| Compound | Symmetry | System | Theory | Remark | Result | measured |
|---|---|---|---|---|---|---|
| Pd9Au2Ag | P4/mmm | neutral point defect N_i, 24-atom cell, from the pure elements | PBEsol | - | defect formation enthalpy ΔHf 2.4 eV | - |
| Na3Li2TcO6 | C2/m | - | r2SCAN | - | Tc quadrupolar coupling constant CQ (absolute value) 6.50 MHz; frequency of the uppermost Tc NQR line 1.04 MHz | - |
| Ho3Ga5O12 | Ia-3d | - | r²SCAN shifted to the HSE06 gap | 4f levels left out | static index of refraction (electronic only) 1.89; high-frequency dielectric constant 3.58; refractive index at 589 nm 1.92; Abbe coefficient 49; E_onset (direct absorption, α = 1/μm) 5.32 eV; calculated absorption threshold measured from the band-gap energy 0.00 eV | - |
| TiMo5Sb2 | P-4m2 | - | MACE-MPA-0 (machine-learned potential) | - | lowest Γ-point phonon frequency excluding acoustic modes (imaginary reported as negative) 73.37 1/cm | - |
| CsCdBr2Cl | P4/mmm | - | r2SCAN | - | volume per atom 32 Å^3/atom | - |
| Ba2Au3Zn4In | P-4m2 | - | r2SCAN | - | (ρλ)_max (worst transport axis) 35.2 ×10⁻¹⁶ Ω m² | - |
| Mg9(CN2)7(OH)2F2 | P-3m1 | (0001) facet | r²SCAN+rVV10 | - | surface ionisation energy I at the semilocal level 2.57 eV; E_vac − E_CBM (semilocal DFT) 2.04 eV | - |
| ZnGeSe2 | P3m1 | - | r²SCAN and r²SCAN+rVV10 | signs depend on the cell's orientation | ionic contribution to the Pockels coefficient r51 9.46 pm/V; ionic contribution to the Pockels coefficient r33 3.46 pm/V; ionic contribution to the Pockels coefficient r22 -5.45 pm/V; ionic contribution to the Pockels coefficient r13 2.45 pm/V | - |
| BaO3 | Aea2 | - | r2SCAN | signs depend on the cell's orientation | piezoelectric constant d15 12.0 pC/N; piezoelectric constant d24 8.0 pC/N; piezoelectric constant d31 -5.9 pC/N; piezoelectric constant d32 11.4 pC/N; piezoelectric constant d33 -12.5 pC/N | - |
| Cs2(N3)Br | P4/mbm | - | r²SCAN+rVV10 | - | second-order elastic constant C11 32.4 GPa; second-order elastic constant C12 13.6 GPa; second-order elastic constant C13 12.7 GPa; second-order elastic constant C33 31.3 GPa; second-order elastic constant C44 10.5 GPa; second-order elastic constant C66 10.6 GPa | - |
| tetragonal AgInS2(101) with an InSe(0001) [P6_3/mmc] overlayer | - | - | r²SCAN+rVV10 | - | ideal work of separation 0.23 J/m²; shortest interfacial contact distance 3.17 Å; interface dipole Δ -0.18 eV | - |
| SiS2 | P21/c | Si on S's site, site 4e at 0.23 0.61 0.51, in the growth that favours it most | r²SCAN+rVV10 with HSE06 band edges | further charges may be stable | E_form at the VBM (q = -2) 9.45 eV | - |
| Na2WF7 | C2/c | - | r²SCAN+U | - | magnitude of the spin contribution to the tungsten magnetic moment in the presence of SOC 0.46 μB | - |
| Sc2GeSe4 | C2/m | - | TPSSh | - | calculated bandgap energy 1.0 eV | - |
| ZrSeS | P21/m | - | diffusion Monte Carlo on cohesion (with LDA's fixed nodes) | - | DMC atomization energy per atom 5.51 eV/atom | - |
| Sc2Al2GeO8 | C2/m | - | HSE06+BSE | - | binding energy E_bind of the lowest momentum-direct exciton 0.792 eV; EX (lowest bright state) 5.075 eV; 589 nm refractive index with excitonic contributions included 1.968 | - |
| MgCu2SiS4 | Pmn21 | -0.5% biaxial strain in the (001) plane | HSE06 | - | a 7.524 Å; lattice constant b 6.432 Å; cell parameter along the c axis 6.216 Å; density ρ 3.398 g/cm3; nearest-neighbor distance averaged over all atoms 2.213 Å; shortest Mg–neighbor distance in the first coordination shell 2.427 Å | MgCu2SiS4 (Pmn21): a = 7.563, b = 6.448, c = 6.179 Å (single crystal, single-crystal X-ray diffraction, on the paper's own axes); unstrained MgCu2SiS4 (orthorhombic, Pmn21): density = 3.392 g/cm³ (from X-ray cell) |
| La3Pt8Ga3 | C2/m | - | r2SCAN | - | n(La 5d) per atom summed over filled states 2.0; band center ε_5d − EF of occupied La states -3.28 eV; n(La 4f) per atom summed over filled states 0.2; band center ε_4f − EF of occupied La states -2.40 eV; n(Pt 5d) per atom summed over filled states 9.0; band center ε_5d − EF of occupied Pt states -3.28 eV | - |
| farringtonite (Mg3(PO4)2) | - | (0 1 1) facet, outermost layer O, subsurface Mg, O, P and O, from the bulk band edges | r2SCAN | - | conduction band minimum below the vacuum level 2.3 eV | - |
| Y2RhIn8 | P4/mmm | - | r2SCAN | - | reflectance (λ = 450 nm) 63 %; reflectance (λ = 550 nm) 66 %; reflectance (λ = 633 nm) 64 %; reflectance (λ = 650 nm) 64 % | - |
| MgGa2TeSe3 | P1 | at 600 K | r²SCAN+rVV10 | - | Λ_median of heat-carrying phonons 40 nm; median vg of heat-carrying phonons 2.0 km s⁻¹; median lifetime of the phonons responsible for heat conduction 17 ps | - |
| Ba2AuIn5 | Cmcm | - | r2SCAN | - | formation energy from the elements -0.6 eV/atom | - |
| LaPtGa6 | P4/mmm | - | PBEsol + spin-orbit coupling | - | critical temperature Tc (Coulomb pseudopotential μ* = 0.10) 0.79 K; critical temperature Tc (Coulomb pseudopotential μ* = 0.16) 0.16 K | - |
| C18H18O4 | P-1 | - | r²SCAN+rVV10 | - | ΔE(VB1–VB2) 0.01 eV | - |
| Mn2(PO4)Cl | Pna21 | - | r²SCAN+U | - | energy above the convex hull 0.0 meV/atom; density ρ 3.51 g/cm3 | - |
| Tl2FeSnF6 | Pmmn | - | r²SCAN+U | - | b-axis electron effective mass 0.62 mₑ; me*[100] 0.62 mₑ; electron effective mass along [001] 3.9 mₑ | - |
| beta-Si3N4 | P63/m | Mg on Si's site next to Ti on Si's site | HSE06 | some electrons of Mg_Si–Ti_Si(-3) may be the host's own | binding energy (positive if bound) for n-type limit, EF = Ec -1.58 eV | - |
| Sn2VF6 | C2/c | - | HSE06 | - | max. abs. magnetic moment per V atom (within atomic spheres) 2.29 μB | - |
| Pb3O4 | Pbam | at 300 K | r2SCAN | - | κph 2.0 W/(m K); isotope-pure lattice thermal conductivity (LTC) 2.0 W/(m K); lattice contribution to the thermal conductivity with 100 nm grains 1.6 W/(m K); lattice thermal diffusivity 0.93 mm²/s; isochoric heat capacity Cv 2.11 MJ/(m³ K); anharmonic phonon linewidth as a percentage of phonon frequency (weighted by heat capacity) 6.2 | - |
| Sr5Bi3F | I4/mcm | - | r²SCAN+rVV10 | - | rms vibrational amplitude of strontium along a single axis at T = 298 K 0.123 Å; rms vibrational amplitude of bismuth along a single axis at T = 298 K 0.110 Å; rms vibrational amplitude of fluorine along a single axis at T = 298 K 0.114 Å | - |
| HfO2 | Pca2_1 | Ti_Hf-Sr_Hf associate | r2SCAN | the host may rearrange around Sr_Hf–Ti_Hf(0) | (0/2−) transition level above the valence band 0.57 eV | - |
| HfCrB4 | Pbam | - | r2SCAN | - | density of states at the Fermi level with spin-orbit coupling 0.26 per eV per atom; cohesive energy including spin-orbit coupling 6.40 eV/atom | - |